{"formula": "CuNbO3", "sg": "P21/c", "case": "interstitial Cu, in the growth that favours it most", "xc": "r²SCAN with HSE06 band edges", "defect formation energy of the +1 charge state for EF at the valence band edge [eV]": 1.17, "defect formation energy of the 0 charge state for EF at the valence band edge [eV]": 2.98}
{"formula": "trigonal EuMgNi2Ge2", "sg": "P-3m1", "xc": "HSE06", "computed band gap Eg [eV]": 0.00}
{"formula": "trigonal BaZnMo2O8 (10-10) surface", "sg": "P-3m1", "case": "terminated by O (out of MoO2), with MoO (out of MoO2) and 2 O beneath", "xc": "r2SCAN", "Δz of surface O (positive away from the slab center) [Å]": -0.18}
{"formula": "tetragonal SrCu2GeS4", "sg": "I-42m", "xc": "phonons at Γ and the response to a field (r²SCAN+rVV10)", "ε_static as supplied to AMSET": 10.6, "effective polar-optical-phonon (POP) energy [meV]": 30}
{"formula": "Cr5Si3", "sg": "I4/mcm", "xc": "BEEF-vdW", "magnetization M [Bohr magnetons per atom]": 0.00}
{"formula": "monoclinic Au4AgIn", "sg": "C2/m", "xc": "PBEsol", "length of lattice vector a [Å]": 4.979, "unit-cell parameter b [Å]": 8.942, "lattice parameter c [Å]": 4.980, "ρ [g/cm^3]": 15.94, "mean nearest-neighbour distance [Å]": 2.896, "β (conventional cell) [°]": 108.3}
{"formula": "orthorhombic Rb2TiF5 (010) surface", "sg": "Immm", "case": "15.8 Å film", "xc": "MACE-MPA-0 (machine-learned potential)", "surface formation energy [J/m²]": 0.42}
{"formula": "tetragonal Mo3Mn8In", "sg": "P-4m2", "xc": "r2SCAN", "atomic volume [Å³/atom]": 14.4}
{"formula": "Fe3Co2Pt3", "sg": "Immm", "xc": "HSE06", "computed band gap Eg [eV]": 0.00}
{"formula": "AuS", "sg": "C2/m", "case": "holes", "xc": "r²SCAN with spin–orbit coupling", "remark": "The undoped crystal's own electrons and holes change the coefficient by 10 μV/K or more up to 10¹⁸ per cm³ at 600 K and up to 10¹⁹ at 900 K, and the second set's often at heavier doping and lower temperature too. Those values, of which some even have their sign reversed, hang on the gap, and on giving electrons and holes the same relaxation time. r2SCAN usually makes a gap too narrow. HSE06 gives these bands a gap of 1.00 eV", "thermopower S with 1e+18 carriers/cm³ at 300 K [uV/K]": 559, "thermopower S with 1e+19 carriers/cm³ at 300 K [uV/K]": 363, "thermopower S with 1e+20 carriers/cm³ at 300 K [uV/K]": 179, "thermopower S with 1e+21 carriers/cm³ at 300 K [uV/K]": 55}
{"formula": "orthorhombic Rh2GeSb", "sg": "Pmn21", "xc": "r2SCAN", "incompressibility [GPa]": 162}
{"formula": "Zn4SeS3", "sg": "P-43m", "case": "(110) surface, ending in Zn2S2 over Zn2SeS, from the bulk band edges", "xc": "r2SCAN", "E_vac − E_CBM [eV]": 3.77}
{"formula": "orthorhombic FrAgNpSe3", "sg": "Cmcm", "xc": "r²SCAN+rVV10", "magnitude of ms(Np) with SOC [μB]": 2.93}
{"formula": "orthorhombic Ga2Al2As3Sb", "sg": "Fmm2", "xc": "PET-MAD-S 1.6 (machine-learned potential)", "frequency of the lowest Γ-point optical mode (negative values denote imaginary frequencies) [cm⁻¹]": 80.74, "lattice thermal conductivity at 300 K, averaged over x, y and z [W/(m·K)]": 26.81, "mean κ_lat of the monoisotopic crystal at T = 300 K [W/(m·K)]": 27.29}
{"formula": "CaTh3N4", "sg": "P63/mmc", "case": "no spin", "xc": "r2SCAN", "ρ [g/cm^3]": 9.60, "cohesive energy per atom [eV per atom]": 6.52, "density of states at the Fermi level [per eV per atom]": 0.287}
{"formula": "cubic Nb2CrMn", "sg": "Fm-3m", "case": "on the lattice of Nb2CrRu", "xc": "r²SCAN-L", "remark": "doubtful", "mean Fermi speed [10⁵ m/s]": 4.442}
{"formula": "monolayer HfSSe stacked on monolayer PtTe2", "xc": "r²SCAN+rVV10 with HSE06 band edges", "remark": "unreliable, as it has next to no gap; this method failed a lab check: barrier for holes", "VBM of the bottom layer relative to the top layer [eV]": 1.40}
{"formula": "ordered Hf0.5Zr0.5O2", "sg": "Pc", "case": "vacancy on the Zr sublattice adjacent to Hf-site Ta, an ordered alloy", "xc": "PBE0", "remark": "the host may rearrange around Ta_Hf–v_Zr(0); Ta_Hf–v_Zr can rearrange into a lower defect", "transition level ε(0/1−) measured from the VBM [eV]": 2.06}
{"formula": "Ti/Cd2SeTe(110) metal-semiconductor junction", "xc": "r2SCAN", "interfacial energy σ [J/m²]": -0.14}
{"formula": "tetragonal Pd14AgBi", "sg": "P4/mmm", "xc": "r2SCAN", "silver electric field gradient (Vzz) [×10²¹ V/m²]": -0.37, "ηQ(Ag)": 0.00, "bismuth electric field gradient (Vzz) [×10²¹ V/m²]": -2.96, "ηQ(Bi)": 0.00, "Bi NQCC (absolute value) [MHz]": 30.2, "highest Bi NQR frequency [MHz]": 5.03}
{"formula": "orthorhombic CdZn4Te4Se", "sg": "Imm2", "case": "electron transport", "xc": "r²SCAN with spin–orbit coupling", "thermopower S with 1e+18 carriers/cm³ at 300 K [uV/K]": -217, "thermopower S with 1e+19 carriers/cm³ at 300 K [uV/K]": -74, "thermopower S with 1e+20 carriers/cm³ at 300 K [uV/K]": -24}
{"formula": "AgSiF6", "sg": "P-1", "xc": "r2SCAN", "average spin moment ms per Ag site including the moments it induces [μB]": 1}
{"formula": "InGa2N2As", "sg": "Imm2", "xc": "r2SCAN", "atomic volume [Å³/atom]": 16.0}
{"formula": "HfGe2(010) covered by PrCd(100)", "xc": "r²SCAN+rVV10", "work of separation [J/m²]": 3.43, "shortest nearest-neighbor distance across the interface [Å]": 3.08, "work function of the film minus that of the substrate [eV]": -2.20}
{"formula": "rhombohedral RuCo2Ni2Si10", "sg": "R3m", "case": "at 12 GPa", "xc": "GFN1-xTB (tight binding)", "atomic volume [Å³/atom]": 13.6}
{"formula": "hexagonal CsV3F9", "sg": "P6/mmm", "xc": "HSE06", "computed band gap Eg [eV]": 0.00}
{"formula": "tetragonal La5Ag2Sn", "sg": "I4/mcm", "case": "tin-119 Mössbauer spectra", "xc": "r2SCAN", "isomer shift (IS) at the Sn site relative to CaSnO3 or SnO2 [mm/s]": 1.81, "nuclear quadrupole splitting of Sn [mm/s]": 0.58, "tin electric field gradient (Vzz) [×10²¹ V/m²]": -6.96, "ηQ(Sn)": 0.00}
{"formula": "hexagonal WN", "sg": "P-62m", "xc": "PBEsol", "atomic volume [Å³/atom]": 10.7, "measured": "WN (P-6m2): volume = 10.23 Å³/atom (diffraction)"}
{"formula": "monoclinic Ca3Ni4Zn2", "sg": "C2/m", "xc": "r2SCAN", "volume-normalized absorption cross section of a small nanosphere in water (400–700 nm) [μm²/μm³]": 20, "volume-normalized absorption cross section of a small nanosphere in water (700–1350 nm) [μm²/μm³]": 6.2}
{"formula": "orthorhombic Ti3Co2IrRh3Al3", "sg": "Imm2", "xc": "r2SCAN", "atomic volume [Å³/atom]": 13.5}
{"formula": "Fm-3m NbN(100) on I4/mmm K2MgH4(001)", "xc": "r²SCAN+rVV10 with HSE06 band edges", "remark": "this method failed a lab check: a barrier's change between two metals on one substrate", "Schottky barrier height for electrons [eV]": 1.13, "Schottky barrier height for holes [eV]": 3.47}
{"formula": "tetragonal YMg2Sn2", "sg": "P4/mmm", "xc": "r2SCAN", "Y 4d projected DOS at the Fermi level (states/eV per Y atom)": 0.69, "Sn 5s projected DOS at the Fermi level (states/eV per Sn atom)": 0.059, "Sn 5p projected DOS at the Fermi level (states/eV per Sn atom)": 0.33}